r²SCAN predicts that rhombohedral lithium trifluoroberyllate (LiBeF$_{3}$) (R$\bar{3}$c) has a volume of 9.3 Å³ per atom.
r²SCANh predicts that Li4Ba3Ti2N6 (C2/m) has a total magnetic moment per atom of 0.00 Bohr magnetons per atom.
GFN1-xTB (tight binding) predicts that Ag3CuBr4 (R-3m) has a frequency of the lowest Γ-point optical mode (negative values denote imaginary frequencies) of 36.84 cm⁻¹.
r²SCAN gives rhombohedral BiCo$_{3}$Li$_{2}$O$_{8}$ (R$\bar{3}$m) a highest spin moment of any atom of 0.000 μ_B.
r²SCAN, for the best-conducting or the mean polarisation gives tetragonal Bi$_{4}$Cs$_{2}$Hg$_{3}$Pb (P$\bar{4}$m2) (remark: above a zero of ε1 at 0.65 eV that is too damped to count) a lowest plasmon energy ħω_p (highest-conductivity or averaged polarization) of 9.03 eV.
phonons alone in PBEsol, at 300 K gives orthorhombic AuNbPt (Imm2) an electronic mean free path ℓ at T = 300 K of 6.2 nm.
r²SCAN+U+rVV10 gives monoclinic Cl$_{5}$Cr$_{2}$Cs$_{2}$F (C2) a mass per unit volume of 3.60 g/cm^3 and a formation energy ΔE$_{cp}$ relative to the most competing phases of 26 meV per atom.
r²SCAN gives Mn3PbN (Pm-3m) a largest atomic magnetic moment of 3.48 μ_B, a μ_0M_s of 0.60 T, an absolute value of the spin polarization at E$_{F}$ of 12 % and an E(lowest non-FM order) − E(FM) of -172 meV per magnetic atom.
PBE predicts that KNaV2O6 (C2/c) has a total magnetic moment per atom of 0.00 Bohr magnetons per atom.
HSEsol gives a freestanding sheet of PbSb$_{2}$Te$_{4}$ (bilayer, parallel stacking, Te over Te) a theoretical E$_{g}$ of 0.92 eV.
r²SCAN+U+rVV10 predicts that monoclinic GaMnO$_{3}$ (C2/m) has a mass per unit volume of 5.24 g/cm^3.
In the lab, CrLa2O6 (C2/c) shows a volume of 14.26 Å³/atom (diffraction). r²SCAN predicts that monoclinic CrLa$_{2}$O$_{6}$ (C2/c) has a volume of 14.2 Å³ per atom.